First-principles data

| Compound | Symmetry | System | Functional | Volume [Å³/atom] | measured |
|---|---|---|---|---|---|
| Cu3TeS3F | R3m | - | SevenNet-l3i5 (machine-learned potential) | 18.8 | - |
| yttrium rhodium carbide YRh₃C | Pm-3m | - | DFT-r2SCAN | 14.3 | - |
| Fe₂GeO₅ | P-1 | - | r2SCAN+U | 11.1 | - |
| Th₄CN₃ | I4/mmm | - | DFT-r2SCAN | 17.8 | - |
| YBiO₂Br₂ | P4mm | - | r2SCAN+rVV10 | 20.4 | - |
| intermetallic CoFe₇ | Fm-3m | - | EAM (force field) | 11.7 | - |
| NaGaSiF₆ | P312 | - | DFT-r2SCAN | 14.8 | - |
| PdBr | R-3m | - | r2SCAN+rVV10 | 21.9 | - |
| TaNb4As5 | R-3m | at 6 GPa | DFT-PBEsol | 17.1 | - |
| Ba2TiO4 | P21/c | - | PET-MAD (a learned potential that was trained on r2SCAN), at its own relaxed structure and not DFT's | 17.8 | volume = 17.65 Å³/atom (diffraction) |
| intermetallic MgCd₅Pt₄Au₂ | I4/mmm | - | MS0 | 16.9 | - |
| zinc iron aluminum telluride Zn₃Fe₂Al₄Te₁₂ | I-42m | - | r2SCAN+rVV10 | 29.8 | - |
| La₆Ge₃N₂ | I4/mmm | - | DFT-HSE06 | 27.2 | - |
| LaCoSb2 | P4/nmm | - | PET-OMat-S (machine-learned potential) | 24.5 | - |
| barium strontium manganese bromide BaSr₂MnBr₈ | P2/m | - | r2SCAN+U+rVV10 | 35.3 | - |
| strontium cadmium antimonide SrCd₂Sb₂ | P-3m1 | - | r2SCAN+rVV10 | 30.2 | volume = 30.04 Å³/atom (diffraction) |
| intermetallic TiTaCu₂ | P4/nmm | - | DFT-r2SCAN | 14.6 | - |
| intermetallic La₂CuZn | R3m | - | optPBE-vdW | 26.6 | - |
| C13H16AgBrN2 | P-1 | - | r2SCAN+rVV10 | 10.1 | - |
| BaB3C2N | C2 | - | SCAN | 13.3 | - |
| GaAlN2 | R3m | at 4 GPa | DFT (LDA) | 10.4 | - |
| chromium vanadium chloride CrV₂Cl₆ | P-1 | - | r2SCAN+U+rVV10 | 21.9 | - |
| intermetallic CoNi₄Cu | P4/mmm | - | DFT-r2SCAN | 10.7 | - |
| niobium chromium carbide Nb₂Cr₂C₃ | Cmcm | - | DFT-r2SCAN | 10.8 | - |